First-principles data

crystal & symmetry & system & functional & result & expt. \\
\hline
cubic KTaO₃ & - & started as Pm-3m & LDA & mean coefficient of linear thermal expansion at T = 300 K 4.360 10⁻⁶/K; overall Grueneisen parameter (T = 300 K) 1.071; constant-pressure heat capacity (Cp) at 300 K 100.50 J/(mol K); entropy at 298.15 K 108.05 J/(mol K) & linear thermal expansion coefficient = 6.7 10⁻⁶/K (cubic perovskite, single crystal), Grüneisen parameter = 1.4 (cubic perovskite, 298 K), heat capacity = 100 J/(mol K) (powder, 303.15 K, differential scanning calorimetry) \\
Sr-Ir-Ni-Zn compound SrIrNiZn & - & (11-20)-oriented slab, about 8 Å thick, with Pt for the outermost Ir & PBEsol+DMFT & γ_el 9.172 mJ/(mol K²) & - \\
La2NiP & Cmcm & - & r2SCAN, harmonic, at constant volume & harmonic heat capacity at 298 K by r2SCAN 95.6 J/(mol K) & - \\
La-Ir-Ni compound LaIr₃Ni₂ & P6/mmm & - & PBEsol+DMFT & γ_el 14.172 mJ/(mol K²) & - \\
calcium antimonide (CaSb₂) & Cmcm & - & PBEsol & lowest optical-branch frequency at the BZ center (negative for an imaginary mode) 43.38 1/cm; mean coefficient of linear thermal expansion at T = 300 K 21.93 10⁻⁶/K; overall Grueneisen parameter (T = 300 K) 2.009; constant-pressure heat capacity (Cp) at 300 K 76.29 J/(mol K); entropy at 298.15 K 131.37 J/(mol K) & - \\
Sr-Ir-Sn compound SrIr₂Sn₂ & P4/nmm & - & r2SCAN & energy above hull (E_hull) 0.0 meV atom⁻¹; atomisation energy per atom 5.04 eV atom⁻¹; total DOS at the Fermi energy 0.47 per eV per atom; bare linear specific-heat coefficient γ_b 5.50 mJ/(mol K²); mass density 10.6 g/cc; energy of formation including the spin-orbit interaction -0.504 eV atom⁻¹ & - \\
yttrium titanium ruthenium silicide (YTiRuSi₂) & I-4m2 & - & r2SCAN & energy above hull (E_hull) 24 meV atom⁻¹; atomisation energy per atom 5.78 eV atom⁻¹; total DOS at the Fermi energy 0.32 per eV per atom; bare linear specific-heat coefficient γ_b 3.80 mJ/(mol K²); mass density 5.70 g/cc & - \\
Ti-W compound TiW₂ & P-3m1 & - & PBEsol+DMFT & γ_el 8.943 mJ/(mol K²) & - \\
CaFe₂PN & Cmcm & - & r2SCAN & C_v(50 K) 11.0 J/(mol K); C_v(100 K) 45.0 J/(mol K); C_v(200 K) 87.5 J/(mol K); C_v(298 K) 104.0 J/(mol K); C_v(600 K) 118.5 J/(mol K); C_v(1000 K) 122.5 J/(mol K) & - \\
Fe-Ni compound Fe₇Ni₃ & C2/m & +2% uniaxial strain along [001] & PBEsol+DMFT & γ_el 214.2 mJ/(mol K²) & - \\
Mg-Pd-Pt compound MgPd₃Pt₂ & P2₁/m & - & r2SCAN & energy above hull (E_hull) 49 meV atom⁻¹; atomisation energy per atom 4.58 eV atom⁻¹; total DOS at the Fermi energy 0.89 per eV per atom; bare linear specific-heat coefficient γ_b 12.54 mJ/(mol K²); mass density 13.44 g/cc; energy of formation including the spin-orbit interaction -0.345 eV atom⁻¹ & - \\
thallium gadolinium selenide (TlGdSe₂) & R-3m & - & r2SCAN+rVV10 & C_v(50 K) 54.0 J/(mol K); C_v(100 K) 82.4 J/(mol K); C_v(200 K) 94.8 J/(mol K); C_v(298 K) 97.6 J/(mol K); C_v(600 K) 99.2 J/(mol K); C_v(1000 K) 99.6 J/(mol K) & - \\
Ti-Pd-In compound TiPd₃In₂ & P4/mmm & - & r2SCAN & energy above hull (E_hull) 13 meV atom⁻¹; atomisation energy per atom 4.22 eV atom⁻¹; total DOS at the Fermi energy 0.30 per eV per atom; bare linear specific-heat coefficient γ_b 4.20 mJ/(mol K²); mass density 9.77 g/cc & - \\
niobium cobalt carbide (Nb₃CoC) & Cmcm & - & r2SCAN & energy above hull (E_hull) 49 meV atom⁻¹; atomisation energy per atom 6.68 eV atom⁻¹; total DOS at the Fermi energy 0.65 per eV per atom; bare linear specific-heat coefficient γ_b 7.65 mJ/(mol K²); mass density 8.16 g/cc & - \\
Pd-Be-Al compound PdBe₄Al & F-43m & - & r2SCAN & energy above hull (E_hull) 0.0 meV atom⁻¹; atomisation energy per atom 4.19 eV atom⁻¹; total DOS at the Fermi energy 0.17 per eV per atom; bare linear specific-heat coefficient γ_b 2.46 mJ/(mol K²); mass density 4.75 g/cc & - \\
Nb-Mo-W compound Nb₁₂MoW₃ & I4/mmm & - & PBEsol+DMFT & γ_el 45.18 mJ/(mol K²) & - \\
CdO & Pm-3m & - & r2SCAN & energy above hull (E_hull) 424 meV atom⁻¹; atomisation energy per atom 2.79 eV atom⁻¹; total DOS at the Fermi energy 0.06 per eV per atom; bare linear specific-heat coefficient γ_b 0.28 mJ/(mol K²); mass density 8.85 g/cc & CdO (Fm-3m): density = 8.11 g/cm³ (crystalline); CdO (rocksalt, Fm-3m): cohesive energy = 3.2 eV per atom \\
rubidium silver mercury chloride (Rb₃AgHg₂Cl₉) & P-3m1 & - & r2SCAN+rVV10 & energy above hull (E_hull) 38 meV atom⁻¹; atomisation energy per atom 2.66 eV atom⁻¹; total DOS at the Fermi energy 0.27 per eV per atom; bare linear specific-heat coefficient γ_b 9.6 mJ/(mol K²); mass density 4.32 g/cc; energy of formation including the spin-orbit interaction -1.398 eV atom⁻¹ & - \\
Cr₅Ge₃B & P6₃/mcm & - & r2SCAN & energy above hull (E_hull) 99 meV atom⁻¹; atomisation energy per atom 3.92 eV atom⁻¹; total DOS at the Fermi energy 0.52 per eV per atom; bare linear specific-heat coefficient γ_b 11.07 mJ/(mol K²); mass density 7.41 g/cc & - \\
RuB & I41md & - & PBEsol+DMFT & γ_el 3.414 mJ/(mol K²) & - \\
Ca2Ag3Ga4Sn & P-4m2 & - & r2SCAN & energy above hull (E_hull) 67 meV atom⁻¹; atomisation energy per atom 3.06 eV atom⁻¹; total DOS at the Fermi energy 0.36 per eV per atom; bare linear specific-heat coefficient γ_b 8.5 mJ/(mol K²); mass density 6.29 g/cc; energy of formation including the spin-orbit interaction -0.318 eV atom⁻¹ & - \\
yttrium silver sulfide (YAgS₂) & P3m1 & - & r2SCAN & C_v(50 K) 34.4 J/(mol K); C_v(100 K) 62.4 J/(mol K); C_v(200 K) 86.4 J/(mol K); C_v(298 K) 93.2 J/(mol K); C_v(600 K) 98.0 J/(mol K); C_v(1000 K) 99.2 J/(mol K) & - \\
Ca-Rh-Sn compound CaRhSn & P4/nmm & - & r2SCAN & energy above hull (E_hull) 18 meV atom⁻¹; atomisation energy per atom 4.33 eV atom⁻¹; total DOS at the Fermi energy 0.59 per eV per atom; bare linear specific-heat coefficient γ_b 4.17 mJ/(mol K²); mass density 6.24 g/cc; energy of formation including the spin-orbit interaction -0.731 eV atom⁻¹ & - \\
Co-Pt-Zn compound CoPtZn₂ & P4/mmm & - & r2SCAN & energy above hull (E_hull) 74 meV atom⁻¹; atomisation energy per atom 3.65 eV atom⁻¹; total DOS at the Fermi energy 0.29 per eV per atom; bare linear specific-heat coefficient γ_b 2.68 mJ/(mol K²); mass density 12 g/cc; energy of formation including the spin-orbit interaction -0.295 eV atom⁻¹ & - \\
vanadium antimonide (VSb) & P6/mmm & - & PBEsol+DMFT & γ_el 7.306 mJ/(mol K²) & - \\
Y-Co-Hg compound Y₅CoHg₄ & P4/mmm & at 0.5 GPa & PBEsol+DMFT & γ_el 29.73 mJ/(mol K²) & - \\
NbP & Pnma & on the lattice of WP & PBEsol+DMFT & γ_el 1.446 mJ/(mol K²) & NbP (I41md): Sommerfeld coefficient = 0.15 mJ/(mol K²) (below 10 K, from the heat capacity, on a single crystal) \\
BaSbF₇ & P-1 & - & r2SCAN & vibrational entropy at 50 K 32.4 J/(mol K); vibrational entropy at 100 K 87.3 J/(mol K); vibrational entropy at 200 K 180.0 J/(mol K); vibrational entropy at 298 K 250.2 J/(mol K); vibrational entropy at 600 K 391.5 J/(mol K); vibrational entropy at 1000 K 502.2 J/(mol K) & - \\
Na3Bi & Fm-3m & - & r2SCAN+rVV10 & vibrational entropy at 50 K 35.2 J/(mol K); vibrational entropy at 100 K 80.0 J/(mol K); vibrational entropy at 200 K 140.4 J/(mol K); vibrational entropy at 298 K 178.4 J/(mol K); vibrational entropy at 600 K 247.2 J/(mol K); vibrational entropy at 1000 K 298.0 J/(mol K) & Na3Bi (P63/mmc): standard entropy = 160 J/(mol K) (298 K) \\
ZnF3 & R-3c & - & r2SCAN & vibrational entropy at 50 K 6.8 J/(mol K); vibrational entropy at 100 K 27.6 J/(mol K); vibrational entropy at 200 K 70.0 J/(mol K); vibrational entropy at 298 K 102.4 J/(mol K); vibrational entropy at 600 K 167.2 J/(mol K); vibrational entropy at 1000 K 216.8 J/(mol K) & - \\
CrPt12Ga3 & P4/mmm & - & r2SCAN & energy above hull (E_hull) 19 meV atom⁻¹; atomisation energy per atom 5.44 eV atom⁻¹; total DOS at the Fermi energy 0.90 per eV per atom; bare linear specific-heat coefficient γ_b 34.1 mJ/(mol K²); mass density 18.12 g/cc; energy of formation including the spin-orbit interaction -0.399 eV atom⁻¹ & - \\
Nb-Pd-Au compound Nb₃PdAu & I4mm & - & r2SCAN & energy above hull (E_hull) 0.0 meV atom⁻¹; atomisation energy per atom 5.61 eV atom⁻¹; total DOS at the Fermi energy 0.52 per eV per atom; bare linear specific-heat coefficient γ_b 6.10 mJ/(mol K²); mass density 11.22 g/cc; energy of formation including the spin-orbit interaction -0.254 eV atom⁻¹ & - \\